First-principles data

compound; symmetry; case; method; result; observed
monoclinic CrK3Cl5; C2/c; -; r2SCAN+U+rVV10; calculated E_g^dir 2.26 eV; -
trigonal SrI2O6; P-3c1; -; r2SCAN+rVV10; total magnetic moment per atom 0.00 μ_B/atom; -
tetragonal Ir5Co; P4/nmm; -; r²SCAN; "calculated density 20.47 g/cm3; energy above the convex hull of competing phases 16 meV atom⁻¹; cohesive energy of the solid 6.71 eV atom⁻¹; DOS at the Fermi level 0.76 per eV per atom"; -
cubic Sc4GeAs3; Pm-3m; -; r²SCAN; "electrical resistivity due to phonon scattering at 300 K in the direction of highest conductivity, calculated with r²SCAN 19.61 micro-ohm cm; resistivity anisotropy ρ_max/ρ_min (r2SCAN) 1; electrical resistivity due to phonon scattering at 77 K, calculated with Ziman's formula and the r2SCAN functional 2.17 micro-ohm cm; r2SCAN phonon-limited TCR at 300 K 0.383 % per K; electron transport lifetime τ_tr at 300 K (Drude model, r2SCAN) 19.9 fs; ħω_p (r²SCAN) 3.54 eV"; -
Na3As-type Na3Sb; -; -; HSE; calculated bandgap 1.04 eV; band gap = 1.1 eV (α)
hexagonal RhHf6As2; P-62m; -; r²SCAN; "calculated density 12.69 g/cm3; cohesive energy of the solid 6.28 eV atom⁻¹; DOS at the Fermi level 0.52 per eV per atom"; -
β′-AgMg; -; -; GGA-PBE; total magnetic moment per atom 0.00 μ_B/atom; -
K2NiCoCl6; P4/mmm; -; r2SCAN+U+rVV10; "maximum local magnetic moment 2.62 μ_B; magnetisation μ_0M 0.00 T; energetic preference for ferromagnetism over the lowest-lying alternative ordering -119 meV per magnetic atom"; -
cubic perovskite ZnRbF3; Pm-3m; -; r²SCAN; volume per atom 13.9 Å³ per atom; ZnRbF3 (P63/mmc): volume = 14.50 Å³/atom (diffraction)
tetragonal ordered AlP0.5Sb0.5; P-4m2; -; GGA-PBEsol; "hole effective mass m_h* harmonically averaged over directions 0.234 m_0; polycrystalline shear modulus in the Voigt-Reuss-Hill approximation 35.65 GPa; Young's modulus E in the Hill approximation 90.91 GPa; elastic stiffness coefficient c11 123.1 GPa; elastic stiffness coefficient c12 28.86 GPa"; -
cubic LiF; Fm-3m; -1% biaxial strain in the (111) plane; WC; volume per atom 8.2 Å³ per atom; unstrained LiF (Fm-3m): volume = 8.17 Å³/atom (diffraction)
monoclinic FeCoLiO3; C2/c; -; r2SCAN+U; calculated E_g^dir 2.23 eV; -
BaSi2O5; Pmn21; no spin; r²SCAN; E_form -3.17 eV atom⁻¹; BaSi2O5 (Pnma): formation enthalpy = -609 kcal/mol, or -3.301 eV/atom (298 K)
CsBrF; I4/mmm; -; r2SCAN+rVV10; compression modulus 23 GPa; -
MgV4O6; C2/m; -; r2SCAN+rVV10; total magnetic moment per atom 0.00 μ_B/atom; -
GaSb grown at 600 °C (anion share 0.5) with Zn at a doping level of 10^19.6 cm⁻³; -; -; r2SCAN; "base-10 logarithm of the hole concentration per cm³ 19.60; acceptor ionization energy 0.0106 eV; μ − μ_sat -0.598 eV"; -